Within HSE06@PBE, fluorite-type SrCl2 [Fm-3m] (+1% biaxial strain in the (001) plane) is found to have a calculated E_gap of 6.58 eV. Experiment gives unstrained SrCl2 (Fm-3m) a band gap of 7.5 eV.
CuNbS3 [No. 11] was studied in r2SCAN+rVV10, where its cell volume per atom equals 19.4 Å^3/atom.
wurtzite ZnO [No. 186] ((0001) biaxial strain, ε_∥ = +3.6%, ε_⊥ = 0) was studied in DFT (LDA), where its electron effective mass equals 0.13 m₀. As measured, unstrained ZnO (P63mc) has an electron mass of 0.3 m_e.
Within DFT (r2SCAN), ZnFe2Se4 [No. 121] is found to have a total magnetic moment per atom of 0.00 μ_B/atom.
SiAs [No. 164] was studied in r2SCAN+rVV10, where its mass density equals 3.73 g cm⁻³, its ΔE vs. competing phases equals 19 meV/atom and its crystal binding energy relative to isolated atoms equals 4.03 eV atom⁻¹. In the lab, SiAs (C2/m) shows a density of 3.76 g/cm³.
Nb2CSn MAX phase was studied in MACE-MPA-0 (machine-learned potential), where its ΔE_f equals -0.48 eV atom⁻¹.
KCuTe [No. 194] (gap: own, wavelength: 589, thickness: 500) was studied in r2SCAN+rVV10 with independent particles and r2SCAN+rVV10's gap, where its independent-particle electronic dielectric constant equals 6.96.
Within DFT (LDA), the (001) surface of SnGe [Pmma] (6.2 Å film, hydrogen-capped) is found to have an E_vac − E_VBM of 4.99 eV.
Within r2SCAN+rVV10, SrPbS2 [No. 123] is found to have a mass density of 5.58 g cm⁻³, a ΔE vs. competing phases of -6 meV/atom and a crystal binding energy relative to isolated atoms of 4.39 eV atom⁻¹.
Within DFT (r2SCAN), KBa4Zn2Al3Bi [No. 38] is found to have a cell volume per atom of 32.8 Å^3/atom.
Na7LiS4 [No. 215] was studied in DFT (LDA), where its ΔE_f equals -1.24 eV atom⁻¹.
MgZnSe2 [No. 166] ([11-20], [0001] shear strain component = +2.25%) was studied in DFT-PBEsol, where its E_strain equals 1.002 meV/atom and its σ_shear equals 0.741 GPa.
L10 PtZn [P4/mmm] (at 5 GPa) was studied in DFT (r2SCAN), where its density of states within about 0.2 eV of the Fermi energy equals 0.200 states/eV per atom and its mean Fermi velocity ⟨v_F⟩ equals 12.02 10⁵ m/s.
rock-salt SrO [No. 225] was studied in DFT-PBE, where its mass density equals 4.91 g cm⁻³, its ΔE vs. competing phases equals -1314 meV/atom and its crystal binding energy relative to isolated atoms equals 5.09 eV atom⁻¹. Measurements on it find a density of 5.009 g/cm³ (rock salt, 298 K, X-ray density) and a cohesive energy of 240.9 kcal/mol.
Within RPBE, zinc-blende AlP [No. 216] (+2% uniaxial deformation along [111], cell otherwise fixed) is found to have an E_strain of 4.186 meV/atom and a σ_uniaxial (tensile > 0) of 3.141 GPa.
Li2OsO5 [R32] was studied in DFT (r2SCAN), where its cell volume per atom equals 14.1 Å^3/atom.
Within DFT (r2SCAN), Cr2TaO6 [No. 136] is found to have a cell volume per atom of 10.3 Å^3/atom.
Within DFT-PBE, PtPb [P63/mmc] is found to have a total magnetic moment per atom of 0.00 μ_B/atom.
NaZnP [No. 129] was studied in DFT (r2SCAN), where its static dielectric constant equals 15.8.
Within DFT (r2SCAN), NaMoO2 [No. 166] is found to have a mass density of 5.96 g cm⁻³, a ΔE vs. competing phases of 138 meV/atom, a crystal binding energy relative to isolated atoms of 4.92 eV atom⁻¹ and a D(E_F) of 0.11 per eV per atom.
PdAsH [No. 74] was studied in DFT-PBEsol, where its ΔE_f equals -0.14 eV atom⁻¹.
Within DFT-PBE, BaCa2Te3 [No. 63] is found to have a calculated minimum direct band gap of 1.52 eV.
Within an independent-particle absorption spectrum (r2SCAN+D4, shifted to HSE06's gap), ThTe2I2 [No. 12] is found to have an independent-particle electronic dielectric constant of 6.40, a Δn(ω→0) in the IPA of 0.461, a long-wavelength refractive index (IPA) of 2.53 and a calculated blueshift of the optical absorption onset from the electronic band gap of 0.54 eV.
Within DFT-PBE, Th2Pa2U [No. 12] is found to have a mass density of 14.31 g cm⁻³, a ΔE vs. competing phases of 191 meV/atom, a crystal binding energy relative to isolated atoms of 6.36 eV atom⁻¹ and a D(E_F) of 2.34 per eV per atom.